Measured properties

compound, source, cell volume [Å³]
"Sc3GaC (Pm-3m, Z = 1, powder)", experimental, 89.31
"NbH16C6N2Cl3O (Pna21, 116 atoms per cell, 100 K, diffraction)", experimental, 1246
"Li2Se (cF12, Fm-3m, Z = 4)", experimental, 217.1
"CuAlSe2 (chalcopyrite, I-42d, Z = 4, 298 K)", experimental, 344.5
"CrSBr (Pmmn, 6 atoms per cell, single crystal, 294 K, single-crystal X-ray diffraction)", experimental, 132.9
"ScAuAl (P-62c, 18 atoms per cell, single crystal, 295 K, single-crystal X-ray diffraction)", experimental, 327.7
"Sc2Sb (P4/nmm, 6 atoms per cell, 293 K, diffraction)", experimental, 138.6
"Nb3P (Ti3P type, P42/n, Z = 8)", experimental, 522.2
"EuZnGeS4 (Fddd, 224 atoms per cell, 296 K, diffraction)", experimental, 5161
"Cs2CoCl4 (orthorhombic Pnma, Pnma, Z = 4, single crystal, 0.3 K, neutron diffraction)", experimental, 898.6
"Cd2SnO4 (cubic spinel, Fd-3m, 56 atoms per cell)", experimental, 780.2
"AlPO4 (C2/c, 144 atoms per cell, diffraction)", experimental, 3234